Simulation summary

According to PBEsol, harmonic, Li₃DySb₂ (space group P3̄m1) has a vibrational entropy at 298 K by PBEsol of 189.6 J/(mol K), a lowest phonon among the waves that double the cell (negative if imaginary) by PBEsol of 43 cm⁻¹, a highest phonon at Γ without the LO shift by PBEsol of 405 cm⁻¹, a mean phonon frequency by PBEsol of 206 cm⁻¹, a zero-point energy by PBEsol of 38.4 meV per atom and a ratio of the lowest phonon gap's upper edge to its lower (1 if there is no gap) by PBEsol of 1.46.
According to PBEsol, harmonic, at constant volume, CsNa₂Sb (space group Fm3̄m) (element: Na) has a harmonic heat capacity at 298 K by PBEsol of 98.0 J/(mol K).
According to GGA-PBEsol, Zn₂STe (space group R3m) has a lowest optical phonon at the zone centre (negative if imaginary) of 45.99 cm⁻¹, a mean linear thermal expansion coefficient at 300 K of 8.667 10⁻⁶/K, a thermal expansion coefficient across the c axis at 300 K of 10.26 10⁻⁶/K, a thermal expansion coefficient along the c axis at 300 K of 5.473 10⁻⁶/K, a mean Grüneisen parameter at 300 K of 0.940 and a heat capacity at constant pressure at 300 K of 94.52 J/(mol K).
According to PBEsol+DMFT at 600 K, NaNi₂O₄ (space group C2/m) (double counting: following, kelvin: 600) has a magnetic ions' share of the states at the poorer edge of the gap by DMFT, taken as 0 if there is no gap or a wide band sets it of 0.0 % and an electronic heat capacity coefficient by DMFT of 42.0 mJ/(mol K²).
According to GGA-PBEsol, SrIr₂ (space group Fd3̄m) has a lowest optical phonon at the zone centre (negative if imaginary) of 26.99 cm⁻¹, a mean linear thermal expansion coefficient at 300 K of 12.90 10⁻⁶/K, a mean Grüneisen parameter at 300 K of 2.925, a heat capacity at constant pressure at 300 K of 77.43 J/(mol K) and an entropy at 298.15 K of 130.59 J/(mol K).
Experimentally, Nb (Im-3m) has a linear thermal expansion coefficient of 7.1 10⁻⁶/K (bcc, 291 to 373 K), a Grüneisen parameter of 1.59 (bcc), a heat capacity of 5.95 cal/(mol K) (A2, 298 K) and a standard entropy of 36 J/(mol K) (cubic, 298 K). According to GGA-PBE, niobium (Nb) has a mean linear thermal expansion coefficient at 300 K of 7.501 10⁻⁶/K, a mean Grüneisen parameter at 300 K of 1.696, a heat capacity at constant pressure at 300 K of 25.20 J/(mol K) and an entropy at 298.15 K of 36.29 J/(mol K).
Experimentally, NaAlO2 (Pna21) has a standard entropy of 70.291 J/(mol K) (298 K) and a heat capacity of 73.64 J/(mol K) (298 K). According to PBEsol, harmonic, α-sodium aluminate (NaAlO2) (space group R3̄m) has a ratio of the lowest phonon gap's upper edge to its lower (1 if there is no gap) by PBEsol of 1, a zero-point energy by PBEsol of 74.4 meV per atom, a vibrational entropy at 298 K by PBEsol of 58.0 J/(mol K) and a harmonic heat capacity at 298 K by PBEsol of 72.8 J/(mol K).
Experimentally, Ti (P63/mmc) has a linear thermal expansion coefficient of 8.35 10⁻⁶/K (hcp), a Grüneisen parameter of 1.09, a heat capacity of 25 J/(mol K) (298.15 K, evaluated compilation) and a standard entropy of 30.76 J/(mol K) (298 K). At the GGA-PBEsol level, hcp titanium (Ti) shows a lowest optical phonon at the zone centre (negative if imaginary) of 126.9 cm⁻¹, a mean linear thermal expansion coefficient at 300 K of 7.415 10⁻⁶/K, a mean Grüneisen parameter at 300 K of 1.102, a heat capacity at constant pressure at 300 K of 24.30 J/(mol K) and an entropy at 298.15 K of 31.72 J/(mol K).
According to PBEsol, quasi-harmonic to first order, at constant pressure, with the electrons' part, if any, NiHg₃In (space group R3̄m) has a heat capacity at constant pressure at 300 K by PBEsol of 126.0 J/(mol K).
Measurements on KF (Fm-3m) find a linear thermal expansion coefficient of 34.8 10⁻⁶/K (300 K), a Grüneisen parameter of 1.45 (298.15 K, thermodynamic), a heat capacity of 49.04 J/(mol K) (298 K) and a standard entropy of 66.57 J/(mol K) (298 K). According to GGA-PBEsol, carobbiite (potassium fluoride) (KF) has a mean linear thermal expansion coefficient at 300 K of 32.57 10⁻⁶/K, a mean Grüneisen parameter at 300 K of 1.582, a heat capacity at constant pressure at 300 K of 49.40 J/(mol K) and an entropy at 298.15 K of 66.40 J/(mol K).
As measured, NbFeSb (F-43m) has a linear thermal expansion coefficient of 8 10⁻⁶/K (powder, 300 to 1073 K, high-temperature XRD in He). According to GGA-PBEsol, niobium iron antimonide half-Heusler (NbFeSb) has a mean linear thermal expansion coefficient at 300 K of 6.517 10⁻⁶/K, a mean Grüneisen parameter at 300 K of 1.619, a heat capacity at constant pressure at 300 K of 69.09 J/(mol K) and an entropy at 298.15 K of 83.10 J/(mol K).
According to PBEsol, harmonic, at constant volume, HfIrGe (space group Pnma) (element: Ge) has a harmonic heat capacity at 298 K by PBEsol of 71.1 J/(mol K).
According to PET-MAD, harmonic, at constant volume, on a structure that the potential relaxed and DFT didn't, LiTaH₄ (space group I4₁/amd) (element: H) has a harmonic heat capacity at 298 K by a learned potential of 54.6 J/(mol K).
Experiment gives PbTiO3 (distorted CaTiO3 type, P4mm) at ambient pressure a standard entropy of 26.75 cal/(mol K) (298 K). Experiment gives PbTiO3 (macedonite, P4mm) at ambient pressure a heat capacity of 104.4 J/(mol K) (298.15 K). Experiment gives PbTiO3 (perovskite, P4mm) at ambient pressure a linear thermal expansion coefficient of -6 10⁻⁶/K (ceramic). According to PET-OMAD-S (machine-learned potential), tetragonal lead titanate (PbTiO3) (space group P4mm) (under 5 GPa pressure) has a lowest optical phonon at the zone centre (negative if imaginary) of 62.99 cm⁻¹, a mean linear thermal expansion coefficient at 300 K of 2.389 10⁻⁶/K, a mean Grüneisen parameter at 300 K of 0.331, a heat capacity at constant pressure at 300 K of 102.25 J/(mol K) and an entropy at 298.15 K of 125.70 J/(mol K).
According to a learned potential, quasi-harmonic to first order, at constant pressure, on a structure that the potential relaxed and DFT didn't, Mo₂P₃ (space group P6̄m2) has a heat capacity at constant pressure at 300 K by a learned potential of 104.0 J/(mol K).
At the PET-OMAD-S (machine-learned potential) level, B2 AuLu (space group Pm3̄m) shows a mean linear thermal expansion coefficient at 300 K of 14.98 10⁻⁶/K, a mean Grüneisen parameter at 300 K of 2.239, a heat capacity at constant pressure at 300 K of 50.88 J/(mol K) and an entropy at 298.15 K of 109.20 J/(mol K).
At the PET-MAD, harmonic (on a structure that the potential relaxed and DFT didn't) level, K₂LiSb (space group Cmcm) shows a ratio of the lowest phonon gap's upper edge to its lower (1 if there is no gap) by a learned potential of 1.43, a zero-point energy by a learned potential of 24.8 meV per atom, a vibrational entropy at 298 K by a learned potential of 171.6 J/(mol K) and a harmonic heat capacity at 298 K by a learned potential of 94.8 J/(mol K).
At the PET-OMAD, quasi-harmonic to first order, at constant pressure (on a structure that the potential relaxed and DFT didn't) level, Zr₂GeAs (space group Cmcm) shows a heat capacity at constant pressure at 300 K by a learned potential of 96.4 J/(mol K).
At the PBEsol, harmonic, at constant volume level, Lu₂CdTiO₆ (space group R3) shows a harmonic heat capacity at 298 K by PBEsol of 200 J/(mol K).
Experiment gives ZnGa2Se4 (phase not stated) a heat capacity of 166.6 J/(mol K) (300 K, smoothed values). According to GGA-PBEsol, defect chalcopyrite zinc gallium selenide (ZnGa2Se4) has a lowest optical phonon at the zone centre (negative if imaginary) of 77.33 cm⁻¹, a mean linear thermal expansion coefficient at 300 K of 8.472 10⁻⁶/K, a mean Grüneisen parameter at 300 K of 0.656, a heat capacity at constant pressure at 300 K of 165.90 J/(mol K) and an entropy at 298.15 K of 253.82 J/(mol K).
Experimentally, AlF3 (R-3c) has a standard entropy of 66.44 J/(mol K) (298 K) and a refractive index of 1.38 (average index). According to GGA-PBEsol, rhombohedral aluminum fluoride (AlF3) has an entropy at 298.15 K of 68.52 J/(mol K), a long-wavelength refractive index (mean over directions) of 1.407 and a birefringence (extraordinary less ordinary index) of 0.001.
According to GGA-PBEsol, Sn₃PbTe₄ (space group Pm3̄m) has a heat capacity at constant pressure at 300 K of 204.72 J/(mol K) and an entropy at 298.15 K of 412.16 J/(mol K).
Experiment gives BP (F-43m) a linear thermal expansion coefficient of 2.9 10⁻⁶/K (300 K), a heat capacity of 29.6 J/(mol K) (300 K) and a standard entropy of 26.8 J/(mol K) (zincblende, 298.15 K). At the GGA-PBEsol level, c-boron phosphide (BP) shows a mean linear thermal expansion coefficient at 300 K of 2.841 10⁻⁶/K, a mean Grüneisen parameter at 300 K of 0.685, a heat capacity at constant pressure at 300 K of 29.38 J/(mol K) and an entropy at 298.15 K of 19.964 J/(mol K).
At the a learned potential, harmonic, at constant volume, on a structure that the potential relaxed and DFT didn't level, Rb₂Sn₂O₃ (space group R3̄m) shows a harmonic heat capacity at 298 K by a learned potential of 154.7 J/(mol K).